Computed values

Task: estimate the DFT-r2SCAN result for CaZnSi [P63/mmc].
Answer: magnetic moment 0.00 μB/atom

Task: estimate the DFT-r2SCAN result for KBaScF6 [P3m1].
Answer: magnetic moment 0.00 μB/atom

Q: What does DFT-r2SCAN give for Li3VO4 (lithium orthovanadate) [Pmn21]?
A: The magnetic moment is 0.00 μB/atom.

Task: estimate the DFT-r2SCAN result for BaRhSn [P213].
Answer: magnetic moment 0.00 μB/atom

Q: What does r2SCAN+rVV10 give for kaolinite Al2Si2O5(OH)4?
A: The magnetic moment is 0.00 μB/atom.

Q: What does DFT-PBEsol give for HfCo2 [Fd-3m] (ε_biax = -0.5% in the (001) plane) (remark: doubtful)?
A: The magnetic moment is 0.18 μB/atom.

Q: What does DFT-PBEsol give for Th2AlGe2 [P4/mbm]?
A: The magnetic moment is 0.00 μB/atom.

Task: estimate the optB86b-vdW result for SnO (stannous oxide) [Iba2].
Answer: magnetic moment 0.00 μB/atom

Q: What does DFT-HSE06 give for BiMnO3 [C2/c]?
A: The magnetic moment is 0.80 μB/atom.
Experimentally, it has a saturation moment per atom of 0.72 μB (monoclinic distorted perovskite, ceramic, 5 K, magnetometry).

Task: estimate the DFT-PBEsol result for Hf2NS [P63/mmc].
Answer: magnetic moment 0.00 μB/atom

Task: estimate the r2SCAN+U result for KFeCl3 [Pnma] (remark: the magnetic order is undecided).
Answer: magnetic moment 0.00 μB/atom

Task: estimate the optB88-vdW result for Fe2AsBr [P-6m2] (FM state).
Answer: magnetic moment 0.89 μB/atom

Q: What does DFT-r2SCAN give for MnAs [P4/nmm]?
A: The magnetic moment is 0.00 μB/atom.
In the lab, MnAs (NiAs type, P63/mmc) shows a saturation moment per atom of 1.7 μB.

Q: What does DFT-r2SCAN give for Rb(AsF3)(BF4) [R3]?
A: The magnetic moment is 0.00 μB/atom.

Task: estimate the r2SCAN+rVV10 result for Tl2PtSe2 [Pbam].
Answer: magnetic moment 0.00 μB/atom

Task: estimate the r2SCAN+rVV10 result for CsRbPb2Br6 [Pm].
Answer: magnetic moment 0.00 μB/atom